DFT results

Q: What does DFT (r2SCAN) give for orthorhombic Ti$_6$InBi (#38)?
A: The free-carrier plasma frequency is 1.74 eV, the v$_F$,rms is 1.76 ×10⁵ m/s, the bulk resistivity × electron mean free path is 31.3 ×10⁻¹⁶ Ω m², the lowest plasma frequency ω$_p$ is 1.36 eV, the highest plasma frequency ω$_p$ in any direction is 2.20 eV and the ρ$_{0λ}$ along the best axis is 20.6 ×10⁻¹⁶ Ω m².

Q: What does DFT (r2SCAN) give for orthorhombic V$_3$In$_2$Sn$_5$ (#38)?
A: The ΔH$_f$ is -0.06 eV atom⁻¹.

Q: What does hybrid DFT (HSE06) give for φ-AgIn$_2$ (#140) (-2% biaxial strain in the (001) plane) (remark: doubtful: the k-mesh, or the interpolation on it, may be too coarse)?
A: The strain energy is 3.308 meV/atom.

Q: What does TM give for CsKLiInCl6 (P3m1)?
A: The volume per atom is 26.5 Å³ per atom.

Q: What does r2SCAN+rVV10 give for Cu$_2$CdGeTe$_4$ (001) with a niobium arsenide (001) overlayer?
A: The minimum distance across the interface d$_{min}$ is 2.65 Å.

Task: estimate the DFT (r2SCAN) result for tetragonal UPt$_2$Si$_2$ (#129) (remark: metallic, and in good metals electrons carry most of the heat).
Answer: Pugh's ductility index (B/G) 2.93, longitudinal speed of sound 4.34 km/s, transverse sound velocity 2.10 km/s, mean sound velocity v$_m$ 2.36 km/s, Debye temperature (Θ$_D$) 271 K and glass limit of κ$_{lat}$ 0.70 W/(m·K)

Task: estimate the r2SCAN+U result for Cs2CuF4 (Cmce).
Answer: shortest Cu–F distance 1.91 Å and shortest Cs–F distance 3.01 Å

Task: estimate the r2SCAN+rVV10 with HSE06 band edges result for Br on Se's site in Sr2Ge2Se5 (P21/c) (site 4e at 0.32 0.51 0.29, in the growth that favours it most) (remark: further charges may be stable).
Answer: midgap formation energy 0.17 eV

Task: estimate the DFT (r2SCAN) result for the (10-11) rhombohedral PtB surface (#166) (Pt termination above B).
Answer: average surface stress (f$_{xx}$ + f$_{yy}$)/2 (positive in tension) -0.3 N/m

Task: estimate the DFT (r2SCAN) result for triclinic Be$_{31}$InPTe$_{31}$ (#1).
Answer: ΔH$_f$ -0.46 eV atom⁻¹

In the lab, PbDyCuSe3 (orthorhombic) shows a density of 7.734 g/cm³ (calculated from X-ray cell).
Task: estimate the DFT (r2SCAN) result for orthorhombic PbDyCuSe$_3$ (#62) (remark: 4f levels left out).
Answer: E$_{hull}$ 0.0 meV/atom, density 7.64 g/cc and formation enthalpy with spin-orbit coupling -1.155 eV atom⁻¹

Task: estimate the DFT (PBEsol) result for a Br$_{S}$ center in stannite Ag$_2$ZnSnS$_4$ (1 in 16) (remark: doubtful).
Answer: total spin moment m$_s$ of the cell 0.145 Bohr magnetons and largest local magnetic moment (spin contribution) 0.024 Bohr magnetons

Task: estimate the DFT (r2SCAN) result for hexagonal Ti$_2$Mn$_3$Si (#194).
Answer: colour parameter L* 79, a* value 1, yellowness (b*) 1 and CIELAB chroma 2

Task: estimate the DFT (r2SCAN) result for triclinic SrZnSn(PO$_4$)$_2$ (#2).
Answer: second-order elastic constant C$_{24}$ -3.6 GPa, second-order elastic constant C$_{25}$ -3.2 GPa, second-order elastic constant C$_{26}$ -5.7 GPa, second-order elastic constant C$_{34}$ 6.5 GPa, second-order elastic constant C$_{35}$ -13.1 GPa and second-order elastic constant C$_{36}$ -11.9 GPa

Q: What does DFT (r2SCAN) give for the (001) monoclinic Cu$_2$CdGeTe$_3$S surface (#8) (remark: may be polar)?
A: The specific surface energy is 0.70 J m⁻².

Task: estimate the DFT (r2SCAN) result for Na2AlSi3O8(OH) (P-1).
Answer: mean phonon frequency ⟨ω⟩ for Na atoms 172 cm-1, mean phonon frequency ⟨ω⟩ for Al atoms 491 cm-1, mean phonon frequency ⟨ω⟩ for H atoms 1507 cm-1, mean phonon frequency ⟨ω⟩ for Si atoms 599 cm-1 and mean phonon frequency ⟨ω⟩ for O atoms 511 cm-1

Q: What does hybrid DFT (HSE06) give for the (010) surface of Ba3Zn6Si4TeO20 (C2/m) (ending in half a plane of O over Ba3TeO4, from the bulk band edges)?
A: The VBM depth below vacuum is 6.33 eV.

Q: What does DFT (r2SCAN) give for Ba8PdPt2Au (P2/m)?
A: The N(E$_F$) with SOC is 0.46 per eV per atom.

Task: estimate the DFT (r2SCAN) result for trigonal TlRuTeO$_6$ (#149).
Answer: ΔH$_f$ -1.03 eV atom⁻¹

Task: estimate the DFT (r2SCAN) result for tetragonal Sc$_2$Mg$_3$AgAu$_2$ (#115).
Answer: real part of the dielectric function at 633 nm -3.6 and ε″(633 nm) 10

Task: estimate the DFT (r2SCAN) result for monoclinic Ga$_4$Al$_3$ (#12).
Answer: n(Ga 4s) per atom summed over filled states 1.2, Ga 4s-band center vs. E$_F$ (occupied states) -5.54 eV, n(Ga 4p) per atom summed over filled states 1.9, Ga 4p-band center vs. E$_F$ (occupied states) -4.17 eV, n(Al 3p) per atom summed over filled states 1.9 and Al 3p-band center vs. E$_F$ (occupied states) -4.46 eV

Q: What does hybrid DFT (HSE06) give for a N$_{O}$ center in trigonal BaZnO$_2$ (#152) (remark: further charges may be stable)?
A: The trap level E$_t$ − E$_v$ (3+/2+) is 0.88 eV, the trap depth E$_c$ − E$_t$ (3+/2+) is 3.06 eV, the trap level E$_t$ − E$_v$ (2+/0) is 0.90 eV, the trap depth E$_c$ − E$_t$ (2+/0) is 3.04 eV, the trap level E$_t$ − E$_v$ (0/−) is 2.15 eV and the trap depth E$_c$ − E$_t$ (0/−) is 1.79 eV.

Task: estimate the r2SCAN+rVV10 result for PuP2O6F2 (C2/m).
Answer: J$_s$ 0.30 T

Experiment gives Ta2Se (P4/nmm) a volume of 18.67 Å³/atom (diffraction).
Q: What does DFT (r2SCAN) give for Ta2Se (C2/m)?
A: The volume per atom is 18.5 Å³ per atom.